Calculated properties

Calculations on a native F interstitial in lithium hexafluorohafnate (Li2HfF6) in P-31m with r²SCAN with HSE06 band edges yield a unpaired electrons (charge +2) of 3, a unpaired electrons (charge +1) of 0.00, a unpaired electrons (charge 0) of 1 and a unpaired electrons (charge -1) of 0.00.
With MACE-MPA-0 (machine-learned potential), we obtain for Cs4RuO4 (cesium ruthenium oxide) in C2/m a shear modulus (Hill average) of 9.48 GPa, a Young's modulus (Hill average) of 25.09 GPa, a Poisson's ratio (Hill average) of 0.323, a longitudinal speed of sound in a polycrystal of 2.692 km/s, a transverse speed of sound in a polycrystal of 1.376 km/s and an elastic Debye temperature of 155.6 K.
Calculations on MoRh6Pd in P4/mmm with DFT-HSE06 yield a calculated band gap of 0.00 eV.
Calculations on CrBON in Pmc2_1 with DFT-r2SCAN yield an energy above hull of 549 meV/atom, a cohesive energy of 5.48 eV/atom and a density of 4.62 g/cm³.
Calculations on Th6AsSe2S3 in C2/m with DFT-r2SCAN yield a mean Bader charge (Th) of 1.73 e, a mean Bader charge (As) of -1.89 e, a mean Bader charge (Se) of -1.57 e and a mean Bader charge (S) of -1.78 e.
Calculations on CuInTe2(110) [I-42d]/ZnSnSb2(110) [I-42d] with r²SCAN+rVV10 yield a work of separation of 1.10 J/m², a shortest distance across of 2.53 Å and an interface dipole of -0.00635 eV.
With r²SCAN's bands fitted to HSE06's (with spin-orbit coupling), we obtain for stannite CuZn2GaSe4 in I-42m a band gap of the bands used, in HSE06 with spin-orbit coupling of 1.73 eV.
With DFT-r2SCAN, we obtain for La5Sn3S (lanthanum tin sulfide) in P6_3/mcm a resistivity times mean free path along worst axis of 73.5 ×10⁻¹⁶ Ω m² and a spin polarisation of current of 66 %.
With DFT-r2SCAN, we obtain for indium nitride (InN) in F-43m (biaxial ε∥ = -4.5%, (110) plane) (remark: without LO-TO splitting) a highest zone-center phonon frequency of 501 cm⁻¹. Measurements on InN (F-43m) find a highest zone-centre phonon of 457 cm⁻¹ (film, Raman scattering).
With r²SCAN+rVV10, we obtain for Ba2SbTe5 in I4mm a field gradient Vzz (Ba) of 1.41 ×10²¹ V/m², a field gradient's asymmetry (Ba) of 0.78, a quadrupole coupling size (Ba) of 8.05 MHz, a highest NQR line (Ba) of 4.42 MHz, a field gradient Vzz (Sb) of 15.3 ×10²¹ V/m² and a field gradient's asymmetry (Sb) of 0.00.
Calculations on RbCO2N5 in Cc with DFT-r2SCAN (remark: signs depend on the cell's orientation) yield a Pockels coefficient (r53) of 0.79 pm/V, a Pockels coefficient (r62) of -0.61 pm/V, a Pockels coefficient (r33) of 0.47 pm/V and a Pockels coefficient (r13) of -0.24 pm/V.
Calculations on a Ta-on-Sc antisite defect in scandium tantalate (ScTaO4) in Pnc2 with DD-RSH-CAM yield a transition level above valence band (+2/+1) of 5.00 eV, a transition level below conduction band (+2/+1) of 1.35 eV, a transition level above valence band (-1/-2) of 5.77 eV and a transition level below conduction band (-1/-2) of 0.59 eV.
Calculations on Ba2TeSe in R-3m (at 600 K) with r²SCAN+rVV10 yield a lattice thermal conductivity (a) of 2.4 W/(m K), a lattice thermal conductivity (b) of 2.4 W/(m K) and a lattice thermal conductivity (c) of 2.8 W/(m K).
With DFT-r2SCAN, we obtain for ordered Y3PtSe1.5S0.5 in C2/m an electrons per atom (filled shells, Y 4d) of 2.0, a band centre from the Fermi level (filled shells, Y 4d) of -3.18 eV, an electrons per atom (filled shells, Pt 5d) of 8.9, a band centre from the Fermi level (filled shells, Pt 5d) of -3.81 eV, an electrons per atom (filled shells, Se 4p) of 4.7 and a band centre from the Fermi level (filled shells, Se 4p) of -4.39 eV.
Calculations on Pu2Ni2Sn in P4/mbm with DFT-r2SCAN yield a states at the Fermi level of 1.31 per eV per atom.
With r²SCAN+rVV10 with HSE06 band edges, we obtain for I-42d AgInS2(103) on I-42d CuInSe2(103), fit 3 (remark: not checked against measurements) a valence offset (film less substrate) of -0.57 eV and a conduction offset (film less substrate) of 0.14 eV.
Calculations on BaRh2Zn2 intermetallic in I4/mmm with DFT-r2SCAN yield an interband ε2 (0.5 eV) of 24, an interband ε2 (0.75 eV) of 28, an interband ε2 (1 eV) of 32, an interband ε2 (1.25 eV) of 24, an interband ε2 (1.5 eV) of 15 and an interband ε2 (2 eV) of 17.
Calculations on electrons in the conduction band of CaMgP2Se6 in R3 with r²SCAN+SOC yield a Seebeck coefficient at 300 K (doping 1e+18 per cm³) of -597 μV/K, a Seebeck coefficient at 300 K (doping 1e+19 per cm³) of -399 μV/K, a Seebeck coefficient at 300 K (doping 1e+20 per cm³) of -204 μV/K and a Seebeck coefficient at 300 K (doping 1e+21 per cm³) of -42 μV/K.
Calculations on MgNbGa2 intermetallic in P4/mmm with DFT-r2SCAN yield a shear modulus of 62.7 GPa, a Young's modulus of 158 GPa, a Poisson ratio of 0.26, a density of 6.48 g/cm³, a hydrostatic bulk modulus of 109 GPa and a universal anisotropy index of 0.19.
Calculations on CaLa2Rh intermetallic in R3m with DFT-r2SCAN yield an energy above hull of 32 meV/atom, a cohesive energy of 4.28 eV/atom and a density of 4.76 g/cm³.
With r²SCAN+rVV10, we obtain for Lu(OH)2Cl in Pnma an isochoric specific heat at 298 K of 0.400 J/(g K).
Calculations on Hf2NiP2 (hafnium nickel phosphide) in P6_3/mmc with DFT-r2SCAN yield a permittivity at 633 nm (ε1) of 4.3 and a permittivity at 633 nm (ε2) of 20.
With DFT-r2SCAN, we obtain for Nb4NiP in P4/mcc a wavelength (dip in reflectance) of 400 nm and a reflectance (dip in reflectance) of 51 %.
With DFT-r2SCAN, we obtain for Ti2Rh5P (titanium rhodium phosphide) in Pbam a permittivity at 633 nm (ε1) of 17 and a permittivity at 633 nm (ε2) of 28.
Calculations on a vacancy on the Sn sublattice in rutile tin dioxide in P4_2/mnm with r²SCAN with HSE06 band edges yield a transition level above valence band (-3/-4) of 2.65 eV and a transition level below conduction band (-3/-4) of 0.19 eV.
With r²SCAN+rVV10, we obtain for SrCuScTe3 (strontium copper scandium telluride) in P2_1/m a bulk over shear modulus of 1.89, a longitudinal sound speed of 3.65 km/s, a transverse sound speed of 2.03 km/s, a mean sound speed of 2.26 km/s, a Debye temperature of 221 K and a minimum lattice thermal conductivity of 0.46 W/(m K).
With r²SCAN+rVV10, we obtain for Th6PdSb2 (thorium palladium antimonide) in P-62m a permittivity at 633 nm (ε1) of -14 and a permittivity at 633 nm (ε2) of 23.
Calculations on Li2PaWO6 in P-1 with DFT-r2SCAN yield a mean Bader basin volume (Li) of 3.0 Å³, a mean Bader basin volume (Pa) of 16.1 Å³, a mean Bader basin volume (W) of 9.5 Å³ and a mean Bader basin volume (O) of 14.2 Å³.
With DFT-HSE06, we obtain for interstitial H in amorphous Si2N2O (mean over sites, Fermi level at the valence band's top, against H2 molecules) (remark: this method failed its lab check in oxides; a learned potential made the glass) a formation energy (charge +1) of -2.20 eV and a formation energy (charge -1) of 3.25 eV.
With r²SCAN+U, we obtain for MgMnSiO5 in P-1 a highest phonon frequency of 1017 cm-1, a highest longitudinal phonon frequency at gamma of 1000 cm-1, a mean phonon frequency of 468 cm-1, a Debye temperature of the mean phonon frequency of 897 K, a widest phonon gap of 46 cm-1 and a zero point energy of 87.0 meV/atom.
Calculations on Bi14CrO24 (bismuth chromium oxide) in P1 with DFT-r2SCAN yield a r2SCAN gap without the coupling of 2.40 eV.
With DFT-r2SCAN, we obtain for Sr2NdSbO6 in P2_1/c (600 K) a lattice thermal conductivity (a) of 1.6 W/(m K), a lattice thermal conductivity (b) of 1.6 W/(m K) and a lattice thermal conductivity (c) of 1.5 W/(m K).